First-principles data

formula & symmetry & theory & result & experiment \\
\hline
Ni$_{3}$VZrSc & R3m & r2SCAN & E_above_hull 80 meV/atom; cohesive energy (E$_{coh}$) 5.05 eV atom⁻¹; electronic DOS g(E$_{F}$) 0.81 per eV per atom; unrenormalised electronic heat capacity coefficient 11.46 mJ/(mol K²); mass density 7.00 g/cm^3 & - \\
AlMn$_{5}$ & Cmmm & r2SCAN & E_above_hull 24 meV/atom; cohesive energy (E$_{coh}$) 3.39 eV atom⁻¹; electronic DOS g(E$_{F}$) 0.63 per eV per atom; unrenormalised electronic heat capacity coefficient 9.00 mJ/(mol K²); mass density 6.05 g/cm^3 & - \\
CoWP & P2$_{1}$/m & r2SCAN & E_above_hull 22 meV/atom; cohesive energy (E$_{coh}$) 5.71 eV atom⁻¹; electronic DOS g(E$_{F}$) 0.39 per eV per atom; unrenormalised electronic heat capacity coefficient 2.76 mJ/(mol K²); mass density 12.64 g/cm^3; spin-orbit-corrected formation energy per atom -0.335 eV atom⁻¹ & - \\
In$_{6}$Y$_{5}$La & Immm & r2SCAN & E_above_hull 23 meV/atom; cohesive energy (E$_{coh}$) 3.85 eV atom⁻¹; electronic DOS g(E$_{F}$) 0.47 per eV per atom; unrenormalised electronic heat capacity coefficient 13.2 mJ/(mol K²); mass density 6.47 g/cm^3 & - \\
Cu$_{4}$PdLa & F$\bar{4}$3m & r2SCAN & E_above_hull 57 meV/atom; cohesive energy (E$_{coh}$) 4.20 eV atom⁻¹; electronic DOS g(E$_{F}$) 0.64 per eV per atom; unrenormalised electronic heat capacity coefficient 9.00 mJ/(mol K²); mass density 8.99 g/cm^3 & - \\
AgPt$_{9}$Hf$_{2}$ & P4/mmm & r2SCAN & E_above_hull 8 meV/atom; cohesive energy (E$_{coh}$) 6.35 eV atom⁻¹; electronic DOS g(E$_{F}$) 0.69 per eV per atom; unrenormalised electronic heat capacity coefficient 19.6 mJ/(mol K²); mass density 19.27 g/cm^3; spin-orbit-corrected formation energy per atom -0.759 eV atom⁻¹ & - \\
SrAg3Ga3 & P21/m & r2SCAN & E_above_hull 91 meV/atom; cohesive energy (E$_{coh}$) 2.92 eV atom⁻¹; electronic DOS g(E$_{F}$) 0.37 per eV per atom; unrenormalised electronic heat capacity coefficient 6.09 mJ/(mol K²); mass density 7.05 g/cm^3 & - \\
GaZn$_{4}$Sr$_{5}$ & P4/mmm & r2SCAN & E_above_hull 54 meV/atom; cohesive energy (E$_{coh}$) 1.98 eV atom⁻¹; electronic DOS g(E$_{F}$) 0.63 per eV per atom; unrenormalised electronic heat capacity coefficient 15.0 mJ/(mol K²); mass density 4.36 g/cm^3 & - \\
Nb$_{2}$HfSe$_{6}$ & C2/m & r2SCAN+rVV10 & E_above_hull 52 meV/atom; cohesive energy (E$_{coh}$) 5.18 eV atom⁻¹; electronic DOS g(E$_{F}$) 0.30 per eV per atom; unrenormalised electronic heat capacity coefficient 6.30 mJ/(mol K²); mass density 6.69 g/cm^3; spin-orbit-corrected formation energy per atom -1.135 eV atom⁻¹ & - \\
PaMn$_{2}$Na$_{2}$Te$_{6}$ & C2/m & r2SCAN+rVV10 & E_above_hull 36 meV/atom; cohesive energy (E$_{coh}$) 3.65 eV atom⁻¹; electronic DOS g(E$_{F}$) 0.20 per eV per atom; unrenormalised electronic heat capacity coefficient 5.2 mJ/(mol K²); mass density 5.72 g/cm^3; spin-orbit-corrected formation energy per atom -0.828 eV atom⁻¹ & - \\
Au$_{5}$Mn & P$\bar{6}$2m & r2SCAN & E_above_hull 29 meV/atom; cohesive energy (E$_{coh}$) 3.53 eV atom⁻¹; electronic DOS g(E$_{F}$) 0.31 per eV per atom; unrenormalised electronic heat capacity coefficient 4.32 mJ/(mol K²); mass density 16.68 g/cm^3; spin-orbit-corrected formation energy per atom -0.142 eV atom⁻¹ & - \\
LaPt2Ga5 & Immm & r2SCAN & E_above_hull 47 meV/atom; cohesive energy (E$_{coh}$) 4.45 eV atom⁻¹; electronic DOS g(E$_{F}$) 0.28 per eV per atom; unrenormalised electronic heat capacity coefficient 5.20 mJ/(mol K²); mass density 9.78 g/cm^3; spin-orbit-corrected formation energy per atom -0.756 eV atom⁻¹ & - \\
AlIrCoHf & F$\bar{4}$3m & r2SCAN & E_above_hull 0.0 meV/atom; cohesive energy (E$_{coh}$) 6.32 eV atom⁻¹; electronic DOS g(E$_{F}$) 0.27 per eV per atom; unrenormalised electronic heat capacity coefficient 2.52 mJ/(mol K²); mass density 12.79 g/cm^3; spin-orbit-corrected formation energy per atom -0.866 eV atom⁻¹ & - \\
WV$_{12}$Ge$_{3}$ & Pmmm & r2SCAN & E_above_hull 10 meV/atom; cohesive energy (E$_{coh}$) 5.02 eV atom⁻¹; electronic DOS g(E$_{F}$) 0.99 per eV per atom; unrenormalised electronic heat capacity coefficient 37.4 mJ/(mol K²); mass density 7.80 g/cm^3; spin-orbit-corrected formation energy per atom -0.291 eV atom⁻¹ & - \\
Al$_{4}$Ga$_{3}$MgLa$_{2}$ & P$\bar{4}$m2 & r2SCAN & E_above_hull 47 meV/atom; cohesive energy (E$_{coh}$) 3.71 eV atom⁻¹; electronic DOS g(E$_{F}$) 0.58 per eV per atom; unrenormalised electronic heat capacity coefficient 13.7 mJ/(mol K²); mass density 4.87 g/cm^3 & - \\
Zn$_{8}$NiCo$_{2}$ & Immm & r2SCAN & E_above_hull 101 meV/atom; cohesive energy (E$_{coh}$) 2.38 eV atom⁻¹; electronic DOS g(E$_{F}$) 0.26 per eV per atom; unrenormalised electronic heat capacity coefficient 6.7 mJ/(mol K²); mass density 8.05 g/cm^3 & - \\
Al$_{3}$CuSr & I4mm & r2SCAN & E_above_hull 22 meV/atom; cohesive energy (E$_{coh}$) 3.59 eV atom⁻¹; electronic DOS g(E$_{F}$) 0.34 per eV per atom; unrenormalised electronic heat capacity coefficient 4.05 mJ/(mol K²); mass density 3.81 g/cm^3 & - \\
AlAg$_{4}$Sc$_{5}$ & P4/mmm & r2SCAN & E_above_hull 0.0 meV/atom; cohesive energy (E$_{coh}$) 3.83 eV atom⁻¹; electronic DOS g(E$_{F}$) 0.65 per eV per atom; unrenormalised electronic heat capacity coefficient 15.3 mJ/(mol K²); mass density 5.72 g/cm^3 & - \\
CoZr$_{2}$ & Cmcm & r2SCAN & E_above_hull 66 meV/atom; cohesive energy (E$_{coh}$) 5.51 eV atom⁻¹; electronic DOS g(E$_{F}$) 0.83 per eV per atom; unrenormalised electronic heat capacity coefficient 5.88 mJ/(mol K²); mass density 7.08 g/cm^3 & CoZr2 (I4/mcm): Sommerfeld coefficient = 27.99 mJ/(mol K²) (at a low temperature, by calorimetry) \\
Bi$_{2}$SnZr$_{6}$ & P$\bar{6}$2m & r2SCAN & E_above_hull 9 meV/atom; cohesive energy (E$_{coh}$) 5.12 eV atom⁻¹; electronic DOS g(E$_{F}$) 0.27 per eV per atom; unrenormalised electronic heat capacity coefficient 5.67 mJ/(mol K²); mass density 8.43 g/cm^3; spin-orbit-corrected formation energy per atom -0.437 eV atom⁻¹ & - \\
Y$_{4}$Te$_{3}$Se & R$\bar{3}$m & r2SCAN+rVV10 & E_above_hull 45 meV/atom; cohesive energy (E$_{coh}$) 5.12 eV atom⁻¹; electronic DOS g(E$_{F}$) 0.42 per eV per atom; unrenormalised electronic heat capacity coefficient 7.92 mJ/(mol K²); mass density 6.14 g/cm^3; spin-orbit-corrected formation energy per atom -1.661 eV atom⁻¹ & - \\
Zn$_{2}$Au$_{7}$Ag & I4/mmm & r2SCAN & E_above_hull 41 meV/atom; cohesive energy (E$_{coh}$) 3.07 eV atom⁻¹; electronic DOS g(E$_{F}$) 0.26 per eV per atom; unrenormalised electronic heat capacity coefficient 6.1 mJ/(mol K²); mass density 14.84 g/cm^3; spin-orbit-corrected formation energy per atom -0.096 eV atom⁻¹ & - \\
TiAu2Zn & P4/mmm & r2SCAN & E_above_hull 16 meV/atom; cohesive energy (E$_{coh}$) 3.63 eV atom⁻¹; electronic DOS g(E$_{F}$) 0.50 per eV per atom; unrenormalised electronic heat capacity coefficient 4.76 mJ/(mol K²); mass density 12.92 g/cm^3; spin-orbit-corrected formation energy per atom -0.400 eV atom⁻¹ & - \\
Ir$_{3}$NiB$_{3}$ & R$\bar{3}$ & r2SCAN & E_above_hull 50 meV/atom; cohesive energy (E$_{coh}$) 6.59 eV atom⁻¹; electronic DOS g(E$_{F}$) 0.38 per eV per atom; unrenormalised electronic heat capacity coefficient 6.30 mJ/(mol K²); mass density 14.46 g/cm^3; spin-orbit-corrected formation energy per atom -0.198 eV atom⁻¹ & - \\
Y2RhAl3 & R-3m & r2SCAN & E_above_hull 24 meV/atom; cohesive energy (E$_{coh}$) 4.83 eV atom⁻¹; electronic DOS g(E$_{F}$) 0.53 per eV per atom; unrenormalised electronic heat capacity coefficient 7.50 mJ/(mol K²); mass density 5.24 g/cm^3 & - \\
Ti2Cu2Ga3 & Cmcm & r2SCAN & E_above_hull 55 meV/atom; cohesive energy (E$_{coh}$) 4.00 eV atom⁻¹; electronic DOS g(E$_{F}$) 0.42 per eV per atom; unrenormalised electronic heat capacity coefficient 6.86 mJ/(mol K²); mass density 7.10 g/cm^3 & - \\
Sn$_{3}$In$_{4}$Ca$_{2}$ & C2/m & r2SCAN & E_above_hull 109 meV/atom; cohesive energy (E$_{coh}$) 2.90 eV atom⁻¹; electronic DOS g(E$_{F}$) 0.51 per eV per atom; unrenormalised electronic heat capacity coefficient 10.80 mJ/(mol K²); mass density 6.14 g/cm^3; spin-orbit-corrected formation energy per atom -0.288 eV atom⁻¹ & - \\
Fe$_{6}$CaGe$_{6}$ & Immm & r2SCAN & E_above_hull 25 meV/atom; cohesive energy (E$_{coh}$) 4.25 eV atom⁻¹; electronic DOS g(E$_{F}$) 0.23 per eV per atom; unrenormalised electronic heat capacity coefficient 7.2 mJ/(mol K²); mass density 7.28 g/cm^3 & - \\
MnCoCuGa & F-43m & r2SCAN & E_above_hull 34 meV/atom; cohesive energy (E$_{coh}$) 3.84 eV atom⁻¹; electronic DOS g(E$_{F}$) 0.39 per eV per atom; unrenormalised electronic heat capacity coefficient 3.68 mJ/(mol K²); mass density 8.17 g/cm^3 & - \\
Pt$_{6}$RhRu$_{2}$ & C2/m & r2SCAN & E_above_hull 39 meV/atom; cohesive energy (E$_{coh}$) 5.78 eV atom⁻¹; electronic DOS g(E$_{F}$) 1.33 per eV per atom; unrenormalised electronic heat capacity coefficient 28.26 mJ/(mol K²); mass density 18.47 g/cm^3; spin-orbit-corrected formation energy per atom 0.011 eV atom⁻¹ & - \\
Mo$_{4}$W$_{3}$V$_{2}$ & P$\bar{3}$m1 & r2SCAN & E_above_hull 0.0 meV/atom; cohesive energy (E$_{coh}$) 6.30 eV atom⁻¹; electronic DOS g(E$_{F}$) 0.47 per eV per atom; unrenormalised electronic heat capacity coefficient 9.99 mJ/(mol K²); mass density 12.6 g/cm^3; spin-orbit-corrected formation energy per atom -0.095 eV atom⁻¹ & - \\
Co$_{2}$CaGe$_{2}$ & I4/mmm & r2SCAN & E_above_hull 0.0 meV/atom; cohesive energy (E$_{coh}$) 4.26 eV atom⁻¹; electronic DOS g(E$_{F}$) 0.35 per eV per atom; unrenormalised electronic heat capacity coefficient 4.10 mJ/(mol K²); mass density 6.29 g/cm^3 & - \\